crystal	space group	system	functional	remark	result	measured
CsLiNbF6	P312	-	r2SCAN shifted to the HSE06 gap	-	theoretical onset above band gap 5.49 eV; onset of direct absorption at 10 per μm 8.35 eV; direct absorption at 589 nm 0.00 per μm; efficiency of an ideal solar cell 0.5 μm thick by direct absorption 0.7 %	-
ZnCoTeO6	P-31c	-	r2SCAN+U	-	sizes of spin moments (with spin-orbit coupling, Co) 0.96 μB	-
NiSeS(001) surface	P2_13	5.7 Å film	r2SCAN+rVV10	doubtful: it includes the strain energy of another functional's geometry	surface energy 0.49 J/m2	-
molybdenum dinitride	P6_3/mmc	-	r²SCAN	-	bulk modulus 349 GPa	MoN2 (3-layer polytype, R3m): bulk modulus = 77 GPa (powder, 300 K, synchrotron XRD in diamond-anvil cell)
Hf2Pt3Mn3	Pmmm	-	PBEsol+DMFT	-	largest lasting moment of a d shell in the paramagnet 3.063 μB; largest instantaneous moment of a d shell 3.330 μB	-
TiVC	P3m1	-	r²SCAN	-	permittivity at 633 nm (ε1) 7.2; permittivity at 633 nm (ε2) 23	-
intermetallic Ti4Al3	P6/mmm	+1.5% shear strain between [1-100] and [0001]	HSE	-	lowest optical phonon at the zone centre (negative if imaginary) 154.3 cm⁻¹	-
SbPO4	P21/m	interstitial H	HSE	-	transition level above valence band (+1/-1) 3.46 eV; transition level below conduction band (+1/-1) 2.00 eV	-
rubidium zinc scandium selenide RbZnScSe3	Cmcm	-	the study of doping limits (r2SCAN, against HSE06's band edges)	-	n-type doping limit below the conduction-band bottom 0.41 eV; p-type doping limit above the valence-band top -0.29 eV; higher doping limit 0.41 eV	-
RuIr2O6	P42/mnm	-	r²SCAN	-	density 10.16 g/cm³; energy above competing phases -2 meV/atom; cohesive energy 5.22 eV/atom; states at Fermi level 0.36 per eV per atom	-
potassium manganese chloride K5MnCl8	Cmmm	-	r2SCAN+U+rVV10	-	net moment 0.29 μB/atom	-
cesium lithium vanadium sulfide Cs2LiVS4	Fddd	free holes	HSE06 + spin-orbit coupling	-	Seebeck coefficient at 900 K (doping 1e+18 per cm³) 765 μV/K; Seebeck coefficient at 900 K (doping 1e+19 per cm³) 567 μV/K; Seebeck coefficient at 900 K (doping 1e+20 per cm³) 369 μV/K; Seebeck coefficient at 900 K (doping 1e+21 per cm³) 177 μV/K	-
EuSi2/4H-SiC(000-1) interface	-	-	r²SCAN	-	interface energy 1.87 J/m²	-
UBrCl4	P-1	-	r2SCAN+rVV10 shifted to the HSE06 gap	-	refractive index at long wavelengths 1.94; electronic permittivity 3.76; refractive index at 589 nm 2.02; birefringence at long wavelengths 0.081; birefringence at 589 nm 0.108; onset of direct absorption at 1 per μm 3.19 eV	-
C4H12AuN	P4/nmm	-	r2SCAN+rVV10	-	energy above hull 198 meV/atom; cohesive energy 3.79 eV/atom; density 3.00 g/cm³; formation energy with spin-orbit coupling -0.037 eV/atom	-
Fm-3m NaBr(100)/F-43m InAs(110)	-	-	r2SCAN+rVV10 with HSE06 band edges	-	valence offset (film less substrate) -2.45 eV; conduction offset (film less substrate) 2.60 eV	-